formula & symmetry & method & remark & net magnetic moment μ [μ_B/atom] & experiment \\
\hline
nickel tantalate & Pnnm, #58 & r2SCAN+U & the magnetic order is undecided & 0.0 & - \\
Ni₂NbSi & Cmcm, #63 & r²SCAN & - & 0.0 & - \\
V₃Co₂₀B₆ & Fm3̄m, #225 & r²SCAN & - & 0.7 & - \\
U2Pd2In & P4/mbm & r²SCAN & - & 0.0 & - \\
hexagonal iron germanide & P6/mmm, #191 & MS2 & in its own antiferromagnetic order & 0.0 & FeGe (cubic B20, P213): saturation moment per atom = 0.5 μB \\
LiCoF₄ & P2₁/c, #14 & r2SCAN+U & - & 0.0 & - \\
Hf₂CoPd₉ & P4/mmm, #123 & PBEsol+SOC & - & 0.2 & - \\
HgOsBr₆ & C2/c, #15 & r2SCAN+rVV10 & - & 0.0 & - \\